DFT results

nickel gallium antimonide (Ni<sub>5</sub>GaSb) (P4/mmm) by r2SCAN -> energy above hull 47 meV/atom, cohesive energy 4.28 eV/atom, states at Fermi level 0.34 per eV per atom, unenhanced Sommerfeld coefficient 5.67 mJ/(mol K²), density 8.90 g/cm³, formation energy with spin-orbit coupling -0.184 eV/atom
MgPt3O6 (Cmmm) by r²SCAN, quasi-harmonic to first order, at constant pressure, with the electrons' part, if any -> heat capacity at constant pressure at 300 K by r2SCAN 182 J/(mol K)
non-crystalline Te-Se-P (46 at.% Se and 5 at.% P, balance Te) by r²SCAN+rVV10 (remark: a learned potential made the glass) -> vibrational entropy at 300 K 5.70 k_B per atom, zero-point energy 21.3 meV/atom
MnNiPdAl (F-43m) by r2SCAN -> energy above hull 62 meV/atom, cohesive energy 4.45 eV/atom, states at Fermi level 0.54 per eV per atom, unenhanced Sommerfeld coefficient 5.12 mJ/(mol K²), density 7.69 g/cm³
intermetallic UNiGa (P-62m) by r2SCAN -> energy above hull 0.0 meV/atom, cohesive energy 4.72 eV/atom, states at Fermi level 0.51 per eV per atom, unenhanced Sommerfeld coefficient 3.60 mJ/(mol K²), density 11.7 g/cm³, formation energy with spin-orbit coupling -0.425 eV/atom [experiment: Sommerfeld coefficient 40.8 mJ/(mol K²) (single crystal, unchanged by magnetic field across metamagnetic transition), density 11.6 g/cm³ (300 K)]
intermetallic MoIr<sub>2</sub>Pt (Ama2) by r2SCAN -> energy above hull 76 meV/atom, cohesive energy 6.66 eV/atom, states at Fermi level 0.71 per eV per atom, unenhanced Sommerfeld coefficient 6.68 mJ/(mol K²), density 19.14 g/cm³, formation energy with spin-orbit coupling -0.265 eV/atom
intermetallic Y<sub>5</sub>Bi<sub>2</sub> (C2/c) by r²SCAN+rVV10 -> energy above hull 82 meV/atom, cohesive energy 4.43 eV/atom, states at Fermi level 0.53 per eV per atom, unenhanced Sommerfeld coefficient 8.68 mJ/(mol K²), density 6.62 g/cm³, formation energy with spin-orbit coupling -0.575 eV/atom
copper bromide (Cu<sub>2</sub>Br<sub>3</sub>) (Imm2) by r²SCAN+rVV10 -> energy above hull 22 meV/atom, cohesive energy 2.93 eV/atom, states at Fermi level 0.99 per eV per atom, unenhanced Sommerfeld coefficient 11.65 mJ/(mol K²), density 4.99 g/cm³
ordered RhSn<sub>0.75</sub>Si<sub>0.25</sub> (Pm) by r2SCAN -> energy above hull 77 meV/atom, cohesive energy 5.04 eV/atom, states at Fermi level 0.38 per eV per atom, unenhanced Sommerfeld coefficient 1.80 mJ/(mol K²), density 9.37 g/cm³, formation energy with spin-orbit coupling -0.513 eV/atom
barium molybdenum oxide (BaMoO<sub>3</sub>) (C222<sub>1</sub>) by r²SCAN+U -> isochoric heat capacity (50 K) 24.5 J/(mol K), isochoric heat capacity (100 K) 51.5 J/(mol K), isochoric heat capacity (200 K) 85.5 J/(mol K), isochoric heat capacity (298 K) 102.0 J/(mol K), isochoric heat capacity (600 K) 118.0 J/(mol K), isochoric heat capacity (1000 K) 122.0 J/(mol K) [experiment: BaMoO3 (cubic perovskite, Pm-3m): heat capacity 103.4 J/(mol K) (powder, 298 K, thermal-relaxation calorimetry)]
intermetallic MgHfSn<sub>2</sub> (R-3m) by r2SCAN -> energy above hull 143 meV/atom, cohesive energy 3.80 eV/atom, states at Fermi level 0.36 per eV per atom, unenhanced Sommerfeld coefficient 3.40 mJ/(mol K²), density 8.06 g/cm³, formation energy with spin-orbit coupling -0.151 eV/atom
sodium tin chloride (Na<sub>6</sub>SnCl<sub>8</sub>) (Fm-3m) by r²SCAN+rVV10 -> vibrational entropy (50 K) 64 J/(mol K), vibrational entropy (100 K) 202 J/(mol K), vibrational entropy (200 K) 417 J/(mol K), vibrational entropy (298 K) 558 J/(mol K), vibrational entropy (600 K) 813 J/(mol K), vibrational entropy (1000 K) 1004 J/(mol K)
AuGa co-doped with Cu (2 of 12 Au sites) and Sb (2 of 12 Ga sites) by r2SCAN (remark: it fails the test of stability) -> volume change on forming from the elements 0.36 %, heat of formation -0.1356 eV/atom, energy above competing phases 0.0587 eV/atom
niobium tungsten boride (Nb<sub>2</sub>WB<sub>2</sub>) (P4/mbm) by r2SCAN -> energy above hull 0.0 meV/atom, cohesive energy 7.33 eV/atom, states at Fermi level 0.25 per eV per atom, unenhanced Sommerfeld coefficient 2.95 mJ/(mol K²), density 10.6 g/cm³, formation energy with spin-orbit coupling -0.682 eV/atom
niobium tungsten titanium carbide (Nb<sub>2</sub>W<sub>2</sub>TiC<sub>5</sub>) (P3m1) by PBEsol+DMFT -> electronic heat capacity coefficient γ 10.82 mJ/(mol K²)
Na<sub>2</sub>Al<sub>2</sub>TeS<sub>3</sub> (C2) by r²SCAN+rVV10 -> vibrational entropy (50 K) 33.6 J/(mol K), vibrational entropy (100 K) 88.8 J/(mol K), vibrational entropy (200 K) 181.6 J/(mol K), vibrational entropy (298 K) 248.8 J/(mol K), vibrational entropy (600 K) 380.0 J/(mol K), vibrational entropy (1000 K) 479.2 J/(mol K)
La<sub>2</sub>ZrTiSiGe (P222), 2 + 2 superlattice by PBEsol+DMFT -> electronic heat capacity coefficient γ 23.562 mJ/(mol K²)
intermetallic Pt<sub>3</sub>CuZn<sub>6</sub> (P2<sub>1</sub>/m) by r2SCAN -> energy above hull 52 meV/atom, cohesive energy 3.39 eV/atom, states at Fermi level 0.27 per eV per atom, unenhanced Sommerfeld coefficient 6.5 mJ/(mol K²), density 12.49 g/cm³, formation energy with spin-orbit coupling -0.395 eV/atom
platinum fluoride (PtF<sub>4</sub>) (P2/c) by r²SCAN+rVV10 -> vibrational entropy (50 K) 17.0 J/(mol K), vibrational entropy (100 K) 41.5 J/(mol K), vibrational entropy (200 K) 86.0 J/(mol K), vibrational entropy (298 K) 122.0 J/(mol K), vibrational entropy (600 K) 198.0 J/(mol K), vibrational entropy (1000 K) 259.5 J/(mol K)
Ba4CuSb3O12 (Im-3m) by r2SCAN -> isochoric heat capacity (50 K) 94 J/(mol K), isochoric heat capacity (100 K) 220 J/(mol K), isochoric heat capacity (200 K) 356 J/(mol K), isochoric heat capacity (298 K) 418 J/(mol K), isochoric heat capacity (600 K) 476 J/(mol K), isochoric heat capacity (1000 K) 490 J/(mol K)
intermetallic CoSn (Pm-3m), on the lattice of CoAl by PBEsol+DMFT -> electronic heat capacity coefficient γ 3.696 mJ/(mol K²)
Ba4LaPt3O12 (C2/m) by r2SCAN -> energy above hull 6 meV/atom, cohesive energy 5.23 eV/atom, states at Fermi level 0.41 per eV per atom, unenhanced Sommerfeld coefficient 19.6 mJ/(mol K²), density 7.74 g/cm³, formation energy with spin-orbit coupling -2.094 eV/atom
intermetallic ThPd<sub>6</sub>Pb (P4/mmm) by r2SCAN -> energy above hull 0.0 meV/atom, cohesive energy 4.81 eV/atom, states at Fermi level 0.19 per eV per atom, unenhanced Sommerfeld coefficient 3.68 mJ/(mol K²), density 12.66 g/cm³, formation energy with spin-orbit coupling -0.638 eV/atom
Ca2NiPdN (P4/mmm) by r2SCAN -> energy above hull 42 meV/atom, cohesive energy 4.22 eV/atom, states at Fermi level 0.36 per eV per atom, unenhanced Sommerfeld coefficient 4.25 mJ/(mol K²), density 4.93 g/cm³
Y4RhSb (P21/m) by r2SCAN -> energy above hull 78 meV/atom, cohesive energy 4.84 eV/atom, states at Fermi level 0.80 per eV per atom, unenhanced Sommerfeld coefficient 11.28 mJ/(mol K²), density 5.88 g/cm³, formation energy with spin-orbit coupling -0.761 eV/atom
hafnium phosphide (Hf<sub>3</sub>P<sub>2</sub>) (Pnma) by r2SCAN -> energy above hull 0.0 meV/atom, cohesive energy 6.43 eV/atom, states at Fermi level 0.41 per eV per atom, unenhanced Sommerfeld coefficient 4.90 mJ/(mol K²), density 11.08 g/cm³, formation energy with spin-orbit coupling -1.264 eV/atom [experiment: density 11.1 g/cm³ (X-ray)]
intermetallic Pd<sub>12</sub>PtCu<sub>3</sub> (P4/mmm) by r2SCAN -> energy above hull 10 meV/atom, cohesive energy 4.21 eV/atom, states at Fermi level 1.15 per eV per atom, unenhanced Sommerfeld coefficient 43.4 mJ/(mol K²), density 12.01 g/cm³, formation energy with spin-orbit coupling -0.048 eV/atom
lanthanum nickel rhodium silicide (La<sub>2</sub>Ni<sub>3</sub>RhSi<sub>4</sub>) (P-4m2) by r2SCAN -> energy above hull 17 meV/atom, cohesive energy 5.45 eV/atom, states at Fermi level 0.47 per eV per atom, unenhanced Sommerfeld coefficient 11.2 mJ/(mol K²), density 6.78 g/cm³
intermetallic Sc<sub>4</sub>PtZn<sub>3</sub> (P4/mmm) by r2SCAN -> energy above hull 12 meV/atom, cohesive energy 3.92 eV/atom, states at Fermi level 0.66 per eV per atom, unenhanced Sommerfeld coefficient 12.48 mJ/(mol K²), density 6.50 g/cm³, formation energy with spin-orbit coupling -0.643 eV/atom
SrCoPdGa (P21/m), 2 + 2 superlattice by PBEsol+DMFT -> electronic heat capacity coefficient γ 37.876 mJ/(mol K²)
titanium niobium antimonide (Ti<sub>3</sub>Nb<sub>3</sub>Sb<sub>2</sub>) (R32) by r2SCAN -> energy above hull 5 meV/atom, cohesive energy 5.20 eV/atom, states at Fermi level 1.17 per eV per atom, unenhanced Sommerfeld coefficient 22.00 mJ/(mol K²), density 7.68 g/cm³, formation energy with spin-orbit coupling -0.398 eV/atom
cobalt vanadium selenide (CoVSe<sub>4</sub>) (Cm) by r²SCAN+rVV10 -> energy above hull 31 meV/atom, cohesive energy 4.03 eV/atom, states at Fermi level 0.14 per eV per atom, unenhanced Sommerfeld coefficient 1.98 mJ/(mol K²), density 6.11 g/cm³